cesium tin(IV) iodide (Fm$\bar{3}$m, no. 225)
functional: hybrid DFT (HSE06)
computed E$_{g}$: 0.77 eV

Rh$_{0.5}$Fe$_{1.5}$O$_{3}$ (R$\bar{3}$c, no. 167), statistically disordered mixed crystal
functional: hybrid DFT (HSE06)
computed E$_{g}$: 2.31 eV

Cd$_{3}$SnCl$_{8}$ (R$\bar{3}$m, no. 166)
functional: hybrid DFT (HSE06)
computed E$_{g}$: 3.34 eV

Mg$_{3}$Pt$_{4}$Al (P4/mmm, no. 123)
functional: DFT (r2SCAN)
computed E$_{g}$: 0.00 eV

TaNaI6 (C2/m), (010) plane strained biaxially by -1%
functional: HSE06+D3
computed E$_{g}$: 1.74 eV

C9H12O5 (P-1)
functional: hybrid DFT (HSE06)
computed E$_{g}$: 6.20 eV

ScNi$_{3}$Ga$_{2}$ (P6/mmm, no. 191)
functional: DFT (r2SCAN)
computed E$_{g}$: 0.00 eV

Ag$_{3}$PtAlGa (Pm, no. 6)
functional: HISS+SOC
computed E$_{g}$: 0.00 eV

K$_{3}$B$_{6}$O$_{10}$Br (R3m, no. 160), on the r2SCAN structure
functional: QSGW with the vertex
computed E$_{g}$: 9.27 eV

TlCrF4 (C2/c)
functional: hybrid DFT (HSE06)
computed E$_{g}$: 4.51 eV

Al$_{2}$In$_{2}$PAs$_{3}$ (C2/m, no. 12), +1.2% biaxial strain in the (001) plane
functional: SOGGA
computed E$_{g}$: 0.00 eV

Ag$_{2}$GeS$_{2}$Te (Imm2, no. 44), +3% shear strain between [001] and [100]
functional: DFT (LDA)
remark: doubtful: the gap is so narrow that the bands may be crossed or inverted
computed E$_{g}$: 0.07 eV

Ag3CrTi3S8 (R-3m)
functional: hybrid DFT (HSE06)
computed E$_{g}$: 0.63 eV

Ag$_{2}$PbGeS$_{4}$ (Ama2, no. 40)
functional: an optimally tuned hybrid with spin-orbit coupling
computed E$_{g}$: 1.98 eV
lab value: band gap 1.82 eV (absorption onset)

La$_{2}$CuRuO$_{6}$ (C2/m, no. 12)
functional: hybrid DFT (HSE06)
computed E$_{g}$: 1.28 eV

NaMgPuCl$_{6}$ (P$\bar{3}$1c, no. 163)
functional: r2SCAN+U
computed E$_{g}$: 2.02 eV

MnP$_{2}$O$_{7}$ (P2$_{1}$/c, no. 14)
functional: hybrid DFT (HSE06)
computed E$_{g}$: 3.70 eV

Cs$_{3}$Cu$_{5}$O$_{4}$ (P2$_{1}$/c, no. 14)
functional: r2SCAN+U
computed E$_{g}$: 2.27 eV

Ba$_{2}$NiAs$_{2}$ (C2/m, no. 12)
functional: r2SCAN+rVV10
computed E$_{g}$: 0.00 eV

LaY$_{2}$Sc$_{2}$ (P4/mbm, no. 127), (101) facet, 11.5 Å film
functional: DFT (r2SCAN)
computed E$_{g}$: 0.00 eV

fluorite-type strontium fluoride
functional: DD-PBE0
computed E$_{g}$: 12.20 eV

PbInTiI$_{6}$ (P1, no. 1)
functional: hybrid DFT (HSE06)
computed E$_{g}$: 1.96 eV

Sr$_{3}$MnN$_{3}$ (Cmcm, no. 63)
functional: DFT (r2SCAN)
computed E$_{g}$: 0.35 eV

Co2Pt2Cu3 (C2/m)
functional: HSEsol
computed E$_{g}$: 0.00 eV